Experimental results

AlPO4 (P3221, 18 atoms per cell, 298 K, diffraction) by measurement -> unit cell volume 231.8 Å³
CBr4 (C2/c, Z = 32, diffraction) by measurement -> unit cell volume 5101 Å³
NbCo2 (MgCu2 type (C15), Fd-3m, 24 atoms per cell) by measurement -> unit cell volume 307.5 Å³
C3H7O2N11 (Cc, 92 atoms per cell, 296 K, diffraction) by measurement -> unit cell volume 881.1 Å³
CeNiZn (P-62m, Z = 3) by measurement -> unit cell volume 171.7 Å³
UGeS (P4/nmm, Z = 2, diffraction) by measurement -> unit cell volume 120.6 Å³
Ca3GeO (Pnma, Z = 4, diffraction) by measurement -> unit cell volume 422.3 Å³
Rb2PuCl6 (P63mc, 18 atoms per cell, powder X-ray diffraction) by measurement -> unit cell volume 559.9 Å³
SnAs (rock salt (NaCl type), Fm-3m, 8 atoms per cell, powder XRD) by measurement -> unit cell volume 187.2 Å³
Cr (α, bcc, Im-3m, 2 atoms per cell, Pd-containing alloy, lattice constant unchanged from pure Cr) by measurement -> unit cell volume 24.14 Å³
Tb2SnS5 (Pbam, 16 atoms per cell, 293 K, diffraction) by measurement -> unit cell volume 330.3 Å³
C5H6O2N2S (P-1, Z = 2, 100 K, diffraction) by measurement -> unit cell volume 321 Å³
Sb3O2F5 (P2/c, Z = 4, diffraction) by measurement -> unit cell volume 670.2 Å³
LaAs (Fm-3m, 8 atoms per cell, diffraction) by measurement -> unit cell volume 229.8 Å³
AgI (wurtzite, P63mc, Z = 2, 93 K) by measurement -> unit cell volume 136.1 Å³
Pu2C3 (cubic I-43d, I-43d, 40 atoms per cell, in equilibrium with PuC, x-ray diffraction) by measurement -> unit cell volume 535.6 Å³
BiFeO3 (rhombohedral perovskite, R3c, hexagonal axes, Z = 6, powder, calcined at 840 C, multiphase sample, XRD Rietveld) by measurement -> unit cell volume 372.8 Å³
ReB2 (P63/mmc, Z = 2, powder X-ray diffraction) by measurement -> unit cell volume 54.44 Å³
PuBe13 (NaZn13 type, Fm-3c, 112 atoms per cell) by measurement -> unit cell volume 1086 Å³
Mo2GaC (MAX phase, P63/mmc, Z = 2) by measurement -> unit cell volume 103.4 Å³
Cs2PdCl4 (tetragonal, P4/mmm, 7 atoms per cell, X-ray diffraction) by measurement -> unit cell volume 263.7 Å³
CeIO (P4/nmm, 6 atoms per cell) by measurement -> unit cell volume 153.8 Å³
ZrCr2 (C15, Fd-3m, 24 atoms per cell) by measurement -> unit cell volume 374.3 Å³
CoAs3 (skutterudite, Im-3, 32 atoms per cell, 298 K) by measurement -> unit cell volume 552.2 Å³